Calculated properties

Y₂Ir₄InGe₃ (P-4m2, No. 115) | DFT-PBEsol | average volume per atom 18.2 Å³ per atom
CoPtNiSi₃ (Pmm2, No. 25), -3.6% axial strain in the [100] direction | PET-OMat-S (machine-learned potential) (remark: doubtful: it relaxed to a cell whose proportions differ from the given one's by over 8%) | average volume per atom 13.7 Å³ per atom
Cu₂CoBr₆ (Ibam, No. 72) | r2SCAN+U+rVV10 | average volume per atom 27.1 Å³ per atom
Mg₂Zn₂S₃Te (R3m, No. 160) | PET-OMat-S (machine-learned potential) | average volume per atom 24.0 Å³ per atom
Sr₂PtAg (P2₁/m, No. 11) | DFT (r2SCAN) | average volume per atom 28.5 Å³ per atom
Rb₂NaLaF₆ (I4/m, No. 87) | PET-MAD-S 1.6 (machine-learned potential) | average volume per atom 18.6 Å³ per atom
NaTl₂Sc₃F₁₂ (R-3m, No. 166) | DFT (r2SCAN) | average volume per atom 17.4 Å³ per atom
Sn5GeSi3C (Cm), -3% biaxial strain in the (001) plane | hybrid DFT (HSE06) | average volume per atom 23.8 Å³ per atom
Li₃MoO₃F₃ (R3, No. 146), P = 4.5 GPa | DFT (r2SCAN) | average volume per atom 9.6 Å³ per atom
distrontium cerate (Pbam, No. 55) | DFT (r2SCAN) | average volume per atom 16.3 Å³ per atom
Ni₇Si (Fm-3m, No. 225) | DFT-PBEsol | average volume per atom 10.4 Å³ per atom
ScCrTe4 (Imma) | r2SCAN+rVV10 | average volume per atom 28.4 Å³ per atom
K₆SBr₂Cl₂ (C2/m, No. 12) | r2SCAN+rVV10 | average volume per atom 36.5 Å³ per atom
TlAgAcCl5 (C2/c) | r2SCAN+rVV10 | average volume per atom 31.1 Å³ per atom
Sr₂Ir₄Sn₃Sb (P-4m2, No. 115) | DFT (r2SCAN) | average volume per atom 22.2 Å³ per atom
Ca₇NbSi₂N₉ (P2₁/m, No. 11) | DFT (r2SCAN) | average volume per atom 14.0 Å³ per atom
cubic hafnium(IV) nitride (I-43d, No. 220) | DFT (LDA) | average volume per atom 10.3 Å³ per atom [experimental value: volume = 10.75 Å³/atom (diffraction)]
CuHfSnO₅ (Cmc2₁, No. 36) | r2SCAN+rVV10 | average volume per atom 11.6 Å³ per atom
Ca₂ZnGa₃ (Fmmm, No. 69) | DFT (r2SCAN) | average volume per atom 21.5 Å³ per atom
Nb₂W (Fmmm, No. 69) | DFT (r2SCAN) | average volume per atom 17.2 Å³ per atom
MoVS₂Se₂ (P3m1, No. 156), P = 1 GPa | optB86b-vdW | average volume per atom 18.4 Å³ per atom
Y₂IrSi (P2₁/m, No. 11) | DFT (r2SCAN) | average volume per atom 22.1 Å³ per atom
InSn₄Bi (C2/m, No. 12) | DFT (r2SCAN) | average volume per atom 28.8 Å³ per atom
ZrRhGa (P-62m, No. 189) | DFT (r2SCAN) | average volume per atom 16.9 Å³ per atom